Q: What conventional cell volume has been measured for Sr2CuWO6 (I4/m, Z = 2, diffraction)?
A: 246.4 Å³.

Task: give the experimental result for Ba2PuPaO6 (Fm-3m, Z = 4, X-ray powder camera).
Answer: conventional cell volume 669.5 Å³

Task: give the experimental result for LiMnHSO5 (P21/c, 36 atoms per cell, diffraction).
Answer: conventional cell volume 380.2 Å³

Q: What conventional cell volume has been measured for W5Ge3 (Cr5B3 type, I4/mcm, Z = 4, quenched from 77 kbar synthesis, X-ray powder diffraction)?
A: 457.8 Å³.

Task: give the experimental result for Sr3Co2(ClO2)2 (I4/mmm, 22 atoms per cell, 298 K).
Answer: conventional cell volume 357.8 Å³

Task: give the experimental result for Cs2NaTmCl6 (cubic elpasolite, Fm-3m, 40 atoms per cell, 300 K).
Answer: conventional cell volume 1220 Å³

Q: What conventional cell volume has been measured for K4Rb2Co2O5 (P42/mnm, Z = 2)?
A: 532.8 Å³.

Task: give the experimental result for BiI3 (trigonal, D0_5 type, R-3, hexagonal axes, 24 atoms per cell).
Answer: conventional cell volume 1016 Å³